compound, space group, system, method, result, experiment
LiMn3O6, Pnnm, -, r2SCAN+U, density 4.53 g/cm³; states at Fermi level 0.184 per eV per atom, -
half-Heusler LiMgSb, -, -, HSE06, calculated band gap 1.7 eV, -
ordered fcc (L1_2) Ir3Ti at a degree of Ti richness of 0.2, -, -, PBE surface energies in the Wulff construction, share of the leading facets 56.2 %, -
"Pt/Ru/Ir(111) at +2% strain, 50 °C", -, -, PBE, d-band centre -2.65 eV; lowest exchange energy with the second layer 0.66 eV; CO adsorption energy -1.34 eV; M-CO stretch of atop CO 465 cm⁻¹; C-O stretch of atop CO 2063 cm⁻¹, -
Rb2NiF4, I4/mmm, -, r2SCAN, calculated least direct gap 3.31 eV, -
BeAs2, C222_1, -, r2SCAN, volume 21 Å³ per atom, -
Cu3Au-type HfRh3, -, -1.2% (001) biaxial strain, PBEsol, volume 15 Å³ per atom, unstrained HfRh3 (Pm-3m): volume = 14.96 Å³/atom (diffraction)
CsPbBr3, P4/mbm, -, r2SCAN+rVV10, density 4.87 g/cm³; energy above competing phases 19 meV/atom; cohesive energy 3.14 eV/atom, "CsPbBr3 (orthorhombic, Pnma): density = 4.87 g/cm³ (300 K)"
BaPO3, P2_1/c, -, PBE, volume 18 Å³ per atom, -
La2PBr2, P-3m1, -, optB86b-vdW, calculated band gap 0.0 eV, -
C54-titanium disilicide, -, "ε_[010] = +1.5%, uniaxial", LDA, volume 14 Å³ per atom, unstrained TiSi2 (Fddd): volume = 14.14 Å³/atom (diffraction)
Zr2BeB3, Pmm2, -, isotropic Eliashberg theory in PBEsol, superconducting temperature by isotropic Eliashberg theory 0.0 K, -